DFT results

[r²SCAN] ThFeAsN in P4/nmm: maximum spin moment within an atomic sphere = 2.89 μ_B
[r2SCAN+rVV10] Sn3Te in P4/mmm: bare conduction-electron plasma energy Ep = 6.58 eV, minimum unscreened ħω_p over polarizations = 6.40 eV, lowest plasmon energy = 14.58 eV, quasi-static Q_LSPR (−ε1/ε2) at 633 nm = 0.74, fraction of incident sunlight absorbed by an opaque specimen = 24 %, visible light transmittance of a 10 nm film = 12 %
[HSE] C12H12N4O3 in P-1, no. 2: calculated band-gap energy = 2.86 eV
[r²SCAN] HfMnO3 in R-3, no. 148 (remark: without LO-TO splitting): highest-frequency Γ mode without LO–TO splitting = 651 1/cm
[PET-OMat-S+D3(BJ) (machine-learned potential)] CuSScSe in P3m1, no. 156: elastic constant C44 = 15.85 GPa, Poisson's ratio (Voigt–Reuss–Hill average) = 0.367, vL (polycrystal) = 5.072 km s⁻¹, isotropic aggregate VS = 2.328 km s⁻¹, Debye temperature from elastic constants = 291.8 K
[r²SCAN] Ho5Ir2O12 in C2/m, no. 12, NM calculation: ρ = 9.44 g/cm3, density of states at the Fermi energy = 0.465 per eV per atom
[r²SCAN] O4TeZn in Pbcn, no. 60 (remark: without LO-TO splitting): highest-frequency Γ mode without LO–TO splitting = 779 1/cm
[r2SCAN+rVV10] Br6InLaRb2 in P2_1/c, no. 14: 4p orbital population per Rb atom (occupied states) = 6.0, barycentre of the filled part of the Rb 4p band referenced to the valence band edge Ev = -10.19 eV, 5d orbital population per La atom (occupied states) = 1.6, 4f orbital population per La atom (occupied states) = 0.2, barycentre of the filled part of the La 4f band referenced to the valence band edge Ev = -1.84 eV, 5s orbital population per In atom (occupied states) = 1.9
[PET-OMat-S+D3(BJ) (machine-learned potential)] F6HgRbSc in P312, no. 149, -2.4% [11-20] uniaxial strain: volume per atom = 19.3 Å³ per atom
[HSE] Na5O5Ta in C2/c, no. 15: high-frequency relative permittivity = 2.64, refraction index = 1.63, refractive index anisotropy (Δn) = 0.070, optical reflectivity at photon energies below Eg = 0.057, electronic polarizability = 12.9 Å³ per formula unit
[r²SCAN] Ge3La2Ni4Zn in P-4m2, no. 115: incompressibility = 118 GPa
[PBEsol+DMFT] Ag2AsNi3 in R-3m, no. 166: highest long-lived on-site d-electron moment in the paramagnetic (PM) phase = 0.155 μ_B, maximum short-time (τ = 0) d-shell moment = 0.979 μ_B, quasiparticle mass enhancement factor m*/mb = 1.631
[r2SCAN+rVV10] C13H11BrN2O3S in P2_1, no. 4: S-site Vzz = 2.95 ×10²¹ V/m², η of the EFG at S = 0.11, magnitude of e²qQ/h at the S site = 4.96 MHz, highest-frequency S NQR line = 2.48 MHz, Br-site Vzz = 73.8 ×10²¹ V/m², η of the EFG at Br = 0.09
[r2SCAN+rVV10] Pu2SbSe6Tl3 in C2/m, no. 12: net spin moment = 0.00 μB per atom
[r2SCAN+U] monoclinic O3V2: vibrational Helmholtz energy A_vib at 50 K = 72 meV/atom, vibrational Helmholtz energy A_vib at 100 K = 72 meV/atom, vibrational Helmholtz energy A_vib at 200 K = 66 meV/atom, vibrational Helmholtz energy A_vib at 298 K = 54 meV/atom, vibrational Helmholtz energy A_vib at 600 K = -19 meV/atom, vibrational Helmholtz energy A_vib at 1000 K = -170 meV/atom
[r²SCAN] Se5Sn7Te2 in R-3m, no. 166, [11-20]–[0001] shear strain: +6.75%: strain energy = 18.88 meV/atom, σ_shear = 3.119 GPa
[r2SCAN+rVV10] Cl4Zr in P2/c, no. 13, (010) surface plane, outermost layer 2 Cl, subsurface Zr: Δz of surface Cl (positive away from the slab center) = 0.02 Å
[r2SCAN+rVV10] BaBiBr in P2_1/m, no. 11: calculated electronic band gap Eg with SOC included = 0.25 eV
[HSE] Ca2InGaO5 in Cmc21: calculated direct band gap = 4.16 eV, calculated electronic band gap Eg with SOC included = 4.07 eV
[r²SCAN] Al2GaLaPd4 in R-3m, no. 166: spectral reflectance R(λ) at 450 nm = 43 %, spectral reflectance R(λ) at 550 nm = 58 %, spectral reflectance R(λ) at 633 nm = 71 %, spectral reflectance R(λ) at 650 nm = 72 %
[r2SCAN shifted to the HSE06 gap] BaGa4O8Pb in Imm2, no. 44: lowest photon energy with direct absorption coefficient α_dir ≥ 1 μm⁻¹ = 4.94 eV, calculated absorption onset relative to the band gap = 0.19 eV, lowest photon energy with direct absorption coefficient α_dir ≥ 10 μm⁻¹ = 4.97 eV, linear absorption coefficient (direct transitions, 589 nm) = 0.00 per μm, photovoltaic efficiency limit of a 0.5 μm film from direct optical transitions = 0.0 %
[r2SCAN+rVV10] BaCrF6 in R-3m, no. 166, (0001) plane strained biaxially by -1%: volume per atom = 13.4 Å³ per atom [observed: unstrained BaCrF6 (R-3m): volume = 13.83 Å³/atom (diffraction)]
[r²SCAN] Ga4IrSc5 in P4/mmm, no. 123: elastic shear modulus = 27.9 GPa, Young's modulus = 76.3 GPa, lateral contraction ratio ν = 0.37, ρ = 6.34 g/cm3, incompressibility K = 94.6 GPa, AU = 29
[r2SCAN+rVV10 with HSE06 band edges] I-42d AgInTe2(001)/F-43m InSb(100) interface, lattice match 2 (remark: not checked against measurements): valence band discontinuity ΔEv (positive if higher in AgInTe2) = -0.14 eV, conduction band discontinuity ΔEc (positive if higher in AgInTe2) = 0.56 eV
[HSE] CdCl6IrRb in P312, no. 149: calculated band-gap energy = 3.84 eV
[r²SCAN] Al3GeN5Zn in P2_1, no. 4: elastic shear modulus = 120 GPa, Young's modulus = 301 GPa
[r2SCAN+SOC] ordered InSb0.5P0.5 in I-42d, no. 122 (remark: The undoped crystal's own electrons and holes change the coefficient by 10 μV/K or more up to 10¹⁸ per cm³ at 600 K and up to 10¹⁹ at 900 K, and the second set's often at heavier doping and lower temperature too. Those values, of which some even have their sign reversed, hang on the gap, and on giving electrons and holes the same relaxation time. r2SCAN usually makes a gap too narrow. HSE06 gives these bands a gap of 0.69 eV): Seebeck coefficient along a at zero doping and T = 300 K = -557 uV/K, Seebeck coefficient along a at zero doping and T = 600 K = -273 uV/K, Seebeck coefficient along a at zero doping and T = 900 K = -181 uV/K, intrinsic Scc(300 K) = -491 uV/K, intrinsic Scc(600 K) = -265 uV/K, intrinsic Scc(900 K) = -175 uV/K
[HSE] ordered CdTe0.75Se0.25 in R3m, no. 160, (11-20) surface plane, outermost layer Cd4Te3Se, subsurface Cd4Te3Se, from the bulk band edges: E_vac − E_CBM = 4.52 eV
[HSE] ordered ZnSe0.5Te0.5 in P3m1, no. 156: calculated band-gap energy = 1.49 eV [observed: ZnSe0.5Te0.5 (alloy, F-43m): band gap = 2.3 eV]
[GGA-PBEsol] CoSi in Pnma, -1.2% biaxial strain in the (001) plane: density of states within about 0.2 eV of the Fermi energy = 0.547 states/eV per atom, strain energy = 3.461 meV/atom, average in-plane stress (σxx + σyy)/2 (tensile > 0) = -4.361 GPa
[r²SCAN] LaMg2NbN4 in Pmn21: volume per atom = 15.0 Å³ per atom
[GGA-PBEsol] CuLuOTe in P4/nmm, no. 129: static εr = 19.8